Computed values

Q: What does HSE06 give for orthorhombic Ag3B6IO10 (Pnma, #62)?
A: The calculated minimum direct band gap is 4.06 eV, the calculated Eg^SOC is 3.97 eV and the calculated lowest direct energy gap with spin–orbit effects is 3.97 eV.

Q: What does r2SCAN give for Fe2P-type GePd2?
A: The interband imaginary permittivity ε″ at 0.5 eV is 27, the interband imaginary permittivity ε″ at 0.75 eV is 17, the interband imaginary permittivity ε″ at 1 eV is 17, the interband imaginary permittivity ε″ at 1.25 eV is 22, the interband imaginary permittivity ε″ at 1.5 eV is 22 and the interband imaginary permittivity ε″ at 2 eV is 25.

Task: estimate the LDA result for rhombohedral AlAu3 (R-3m, #166) (remark: doubtful).
Answer: average Fermi velocity 6.805 10⁵ m/s

Task: estimate the MACE-MPA-0 (machine-learned potential) result for orthorhombic K2PdS2 (Cmc21, #36).
Answer: average volume per atom 25.7 Å³/atom

Task: estimate the PBEsol result for tetragonal ordered Si2.5Ge0.5C2 (I-4m2, #119).
Answer: calculated energy band gap 0.00 eV

Task: estimate the r2SCAN result for BaMg2Al2N4 (P4/m).
Answer: modulus of elasticity in shear 87.4 GPa and tensile modulus 216 GPa

Q: What does AMSET (r2SCAN's bands fitted to HSE06's, with spin-orbit coupling) give for orthorhombic AlGa12InN14 (Pmc21, #26)?
A: The AMSET hole drift mobility at T = 300 K is 68 cm²/(V s), the peak thermoelectric power factor (PF) for holes calculated with AMSET at 300 K is 11.1 μW/(cm K²), the AMSET-predicted Seebeck coefficient α at nh = 10¹⁹ cm⁻³ and T = 300 K is 347 μV/K, the figure of merit zT at 300 K and optimal hole doping, using an assumed value of κl is 0.26, the hole drift mobility along the second-best axis at T = 300 K from AMSET is 67 cm²/(V s) and the hole POP scattering rate at 300 K (undoped crystal) is 10.3 per ps.

Q: What does r2SCAN give for tetragonal Ge3Mo5 (I4/mcm, #140) (at 300 K)?
A: The cubic force at classical thermal amplitudes (% of harmonic) is 13, the Γ_4ph as a percentage of Γ_total for heat-carrying phonons is 5 and the percentage contribution of tunneling to thermal conductivity is 5.

Task: estimate the r2SCAN result for Li15Au4 (I-43d).
Answer: interband imaginary permittivity ε″ at 0.5 eV 109, interband imaginary permittivity ε″ at 0.75 eV 51, interband imaginary permittivity ε″ at 1 eV 33, interband imaginary permittivity ε″ at 1.25 eV 28, interband imaginary permittivity ε″ at 1.5 eV 18 and interband imaginary permittivity ε″ at 2 eV 8.0

Experiment gives unstrained NbPt3 (P21/m) a volume of 15.35 Å³/atom (diffraction).
Task: estimate the PBEsol result for orthorhombic NbPt3 (Pmmn, #59) (+0.5% biaxial strain in the (001) plane).
Answer: average volume per atom 15.4 Å³/atom

Q: What does HSE06 give for Cu3FeIn2Te6 (P-4m2)?
A: The calculated minimum direct band gap is 1.07 eV.

Task: estimate the r2SCAN+rVV10 result for non-crystalline N39H31Si30 (mass density 2.412 g cm⁻³) (remark: a learned potential made the glass; this method failed its lab check; its conductivities tend to be low).
Answer: Allen-Feldman thermal conductivity at 300 K 0.917 W/(m·K) and thermal diffusivity α at 300 K 0.452 mm²/s

Task: estimate the r2SCAN+rVV10 result for monoclinic Bi10Ca2O17 (Cm, #8).
Answer: density of states effective mass of holes 13 mₑ, 300 K effective density of valence-band states NV 1.2e+21 cm^-3 and energy separation between the two highest valence bands 0.00 eV

Task: estimate the r2SCAN+rVV10 result for monoclinic La3NPd (P2/m, #10).
Answer: ρλ along the worst axis 70.8 ×10⁻¹⁶ Ω m² and current spin polarisation P 4 %

Q: What does r2SCAN give for tetragonal Ga2GeP4Zn (I-42m, #121)?
A: The net magnetization is 0.00 μB/atom.

Q: What does r2SCAN give for orthorhombic Au2Mg3Pd3 (Pmmm, #47)?
A: The second-order elastic constant C11 is 156 GPa, the second-order elastic constant C12 is 96.4 GPa, the second-order elastic constant C13 is 95.2 GPa, the second-order elastic constant C22 is 169 GPa, the second-order elastic constant C23 is 98.2 GPa and the second-order elastic constant C33 is 165 GPa.

Task: estimate the r2SCAN result for tetragonal CoRu2Ta (P4/mmm, #123).
Answer: reflectance dip wavelength 650 nm and R at the reflectance dip 58 %

Task: estimate the G0W0 from PBE result for zinc aluminate spinel (Fd-3m, #227) (on the r2SCAN structure).
Answer: calculated energy band gap 6.83 eV

Q: What does r2SCAN give for Pd8ZnIn2 (C2/m)?
A: The plasma frequency is 4.72 eV, the √⟨v_F²⟩ is 6.10 ×10⁵ m/s, the product of resistivity and mean free path is 14.7 ×10⁻¹⁶ Ω m², the smallest intraband plasma frequency is 4.16 eV, the largest principal value of ωp is 5.26 eV and the electrical resistivity times electron mean free path (ρ·λ) for transport along the best axis is 12.4 ×10⁻¹⁶ Ω m².

Q: What does r2SCAN give for tetragonal FeNbRuZn (I-4m2, #119)?
A: The electron occupation of the 3d subshell per zinc atom is 9.9 and the Zn 3d-band center vs. EF (occupied states) is -7.13 eV.

Q: What does r2SCAN+U shifted to the HSE06 gap give for tetragonal MnO6PaSr2 (I4/mmm, #139)?
A: The direct absorption edge (α = 1 μm⁻¹) is 3.16 eV, the calculated absorption onset relative to the band gap is 0.23 eV, the direct absorption edge (α = 10 μm⁻¹) is 4.81 eV, the direct-transition absorption coefficient α(589 nm) is 0.00 per μm and the ideal solar cell efficiency η (thickness L = 0.5 μm, direct absorption) is 2.3 %.

Task: estimate the r2SCAN, quasi-harmonic to first order result for hexagonal AlB8Nb3 (P6/mmm, #191).
Answer: mean linear thermal expansion coefficient at 300 K from r2SCAN 6.8 ppm/K, r2SCAN average linear TEC in the range 300–1000 K 8.69 ppm/K, thermodynamic Gruneisen parameter γth at T = 300 K from the r2SCAN meta-GGA 1.70 and thermal pressure coefficient αK_T at 300 K calculated with r²SCAN 4.98 MPa/K

Q: What does HSE06 give for tetragonal Al3AuRu2 (P4/mmm, #123) (on the lattice of Ru2CuAl3)?
A: The calculated energy band gap is 0.00 eV.

Task: estimate the r2SCAN result for La3Mg5Ag2 (P4/mbm).
Answer: electron occupation of the 5d subshell per lanthanum atom 2.7, La 5d-band center vs. EF (occupied states) -1.14 eV, electron occupation of the 4f subshell per lanthanum atom 0.1, La 4f-band center vs. EF (occupied states) -0.77 eV, electron occupation of the 4d subshell per silver atom 9.8 and Ag 4d-band center vs. EF (occupied states) -5.16 eV

Q: What does r2SCAN+U shifted to the HSE06 gap give for triclinic rubidium hexafluorocobaltate(III) (Rb3CoF6) (P-1, #2)?
A: The real part of the refractive index at 589 nm with the electric field 37° off the b axis is 1.48, the refractive index at 589 nm at 39° to the c axis is 1.49 and the index of refraction at 589 nm along a principal axis tilted 20° from a is 1.50.

Q: What does r2SCAN+rVV10 give for a tetragonal Sr3SiO5 (110)/orthorhombic SrCO3 (101) stack?
A: The work of separation is 0.775 J m-2, the minimum distance across the interface d_min is 2.26 Å and the interface dipole Δ is 0.142 eV.

In experiments on Zr (hcp, P63/mmc), the work function is 4.1 eV (298.15 K).
Q: What does r2SCAN+D4 give for the (10-12) face of α-zirconium?
A: The work function Φ is 3.42 eV.

In the lab, MoO6Sr2Zn (I4/m) shows a band gap of 2.7 eV (powder, diffuse reflectance).
Q: What does GW (G0W0 from r2SCAN) give for tetragonal MoO6Sr2Zn?
A: The calculated energy band gap is 3.98 eV.

Task: estimate the HSE06 + spin-orbit coupling result for positive charge carriers (holes) in orthorhombic MoO6TeZn (P21212, #18).
Answer: maximum PF/τ at 300 K 21 ×10¹⁰ W/(m K² s), maximum PF/τ at 600 K 29 ×10¹⁰ W/(m K² s) and maximum PF/τ at 900 K 30 ×10¹⁰ W/(m K² s)

Task: estimate the HSE06 + spin-orbit coupling result for positive charge carriers (holes) in monoclinic NaZn(CO3)(OH) (Pc, #7).
Answer: thermopower S with 1e+18 carriers/cm³ at 900 K 825 μV/K, thermopower S with 1e+19 carriers/cm³ at 900 K 627 μV/K, thermopower S with 1e+20 carriers/cm³ at 900 K 428 μV/K and thermopower S with 1e+21 carriers/cm³ at 900 K 230 μV/K

Task: estimate the r2SCAN+rVV10 result for a tetragonal ZnIn2Se4 (001)/cubic SrZrO3 (100) stack, coincidence cell 2.
Answer: work of separation 1.19 J m-2, minimum distance across the interface d_min 2.16 Å and interface dipole Δ 2.19 eV

Q: What does r2SCAN give for monoclinic Ir2La3Si4 (C2/m, #12)?
A: The real relative permittivity (n² − k²) at 633 nm is 3.5 and the imaginary part of the relative permittivity at 633 nm is 18.